Q: What does r2SCAN meta-GGA give for Y3PtSi3 in C2/m?
A: The resistivity times mean free path along worst axis is 33.1 ×10⁻¹⁶ Ω m².

Task: estimate the r2SCAN+rVV10 result for Ba2Bi3Pd4Sb in P-4m2.
Answer: formation energy -0.73 eV per atom

Q: What does r2SCAN meta-GGA give for Ca2S3Sn in Immm?
A: The energy above hull is 54 meV/atom, the cohesive energy is 4.46 eV/atom, the density is 3.43 g/cm³ and the formation energy with spin-orbit coupling is -1.745 eV/atom.

Task: estimate the r2SCAN meta-GGA result for La4Co2Ag in Cmcm (remark: metallic, and in good metals electrons carry most of the heat).
Answer: bulk over shear modulus 3.04, longitudinal sound speed 2.96 km/s, transverse sound speed 1.41 km/s, mean sound speed 1.59 km/s, Debye temperature 159 K and minimum lattice thermal conductivity 0.36 W/(m K)

Q: What does HSE06 hybrid DFT give for spinel Al5CuS8?
A: The calculated least direct gap is 2.51 eV and the calculated band gap with spin-orbit coupling is 2.47 eV.

Task: estimate the r2SCAN meta-GGA result for Al2Mo2V5 in P-1.
Answer: states at the Fermi level 0.82 per eV per atom

Q: What does r2SCAN+U+rVV10 give for Br6HgKMn in P-31c?
A: The magnetisation is 0.16 T and the spin polarisation at Fermi level is 100 %.

Task: estimate the r2SCAN with HSE06 band edges result for a H interstitial in Ga6O14Sr5 in P21/c (optimal growth conditions for forming the defect).
Answer: formation energy with Fermi level in mid gap 0.61 eV

Q: What does r2SCAN+rVV10 give for Bi3Na3Se8U in R-3m?
A: The mean Bader basin volume (Na) is 9.7 Å³, the mean Bader basin volume (Bi) is 23.4 Å³, the mean Bader basin volume (U) is 20.8 Å³ and the mean Bader basin volume (Se) is 37.2 Å³.

Task: estimate the DFT-LDA result for cubic perovskite NbO3Sr.
Answer: volume 13.0 Å³ per atom
As measured, NbO3Sr (Pnma) has a volume of 13.07 Å³/atom (diffraction).

Task: estimate the r2SCAN meta-GGA result for AgIrZn6 in Pmm2.
Answer: electrons per atom (filled shells, Ir 5d) 8.6, band centre from the Fermi level (filled shells, Ir 5d) -2.70 eV, electrons per atom (filled shells, Ag 4d) 9.8, band centre from the Fermi level (filled shells, Ag 4d) -5.79 eV, electrons per atom (filled shells, Zn 3d) 10 and band centre from the Fermi level (filled shells, Zn 3d) -7.80 eV

Task: estimate the r2SCAN meta-GGA result for alpha-C2SiTi3.
Answer: shear modulus 149 GPa and Young's modulus 356 GPa
Experimentally, it has a shear modulus of 143.8 GPa (polycrystal, 298 K, resonant ultrasound spectroscopy) and a Young's modulus of 339 GPa.

Q: What does r2SCAN shifted to the HSE06 gap + SOC give for IO8P2Rb in C2/m?
A: The refractive index at 589 nm (at 31° from a) is 1.90, the refractive index at 589 nm (along b) is 2.02 and the refractive index at 589 nm (at 25° from c) is 2.04.

Q: What does r2SCAN+rVV10 give for P4/nmm LaOBr(001) on Pm-3m RuAl(100) (remark: this method missed its lab check)?
A: The static permittivity of the film along the normal is 11.1.

Q: What does r2SCAN meta-GGA give for CaP6Pt4 in C2/c?
A: The volume is 17.1 Å³ per atom.

Q: What does r2SCAN meta-GGA give for LaMg2Y in P4/mmm?
A: The colour CIELAB (L*) is 81, the colour CIELAB (a*) is 4, the colour CIELAB (b*) is 1 and the colour CIELAB (C*) is 4.

Task: estimate the r2SCAN+U result for Na3NiO3 in P-1.
Answer: nearest neighbours (Ni–O) 1.81 Å and nearest neighbours (Na–O) 2.24 Å

Q: What does r2SCAN meta-GGA give for La2YPt9 in R-3m?
A: The mean interband ε2 from 800 to 2500 nm is 44.

Task: estimate the r2SCAN+rVV10 with HSE06 band edges result for a Sc dopant on a Zr site in S2Zr in P63mc (remark: further charges may be stable).
Answer: unpaired electrons (charge 0) 1 and unpaired electrons (charge -1) 0.00

Q: What does r2SCAN+rVV10 give for U2HfS6 in C2/m?
A: The net magnetic moment is 0.44 μB per atom.

Q: What does DFT (PBEsol) give for VNbO4 in Cmm2 (spins up-up-down)?
A: The mean distance to the nearest neighbour is 1.954 Å.

Task: estimate the r2SCAN meta-GGA result for HfP2S2Zr in Imm2.
Answer: elastic constant (C44) 73.1 GPa, elastic constant (C55) 84.7 GPa and elastic constant (C66) 64.3 GPa

Task: estimate the r2SCAN meta-GGA result for dhcp Sm in P63/mmc.
Answer: volume 33.9 Å³ per atom
Experiment gives Sm (R-3m) a volume of 33.12 Å³/atom (diffraction).

Q: What does r2SCAN + SOC give for holes in Li2P2S6 in C2/m?
A: The Seebeck coefficient at 600 K (doping 1e+18 per cm³) is 700 μV/K, the Seebeck coefficient at 600 K (doping 1e+19 per cm³) is 503 μV/K, the Seebeck coefficient at 600 K (doping 1e+20 per cm³) is 312 μV/K and the Seebeck coefficient at 600 K (doping 1e+21 per cm³) is 146 μV/K.